DFT results

We ran r2SCAN meta-GGA on CuAu-ordered Ga0.5Al0.5As and found that its V/N is 23 A^3/atom.
When Sr2CuO2Cl2 (I4/mmm) is measured, the volume is 17.63 Å³/atom (diffraction). We ran r2SCAN+rVV10 on Sr2CuO2Cl2 [I4/mmm] and found that its V/N is 17 A^3/atom.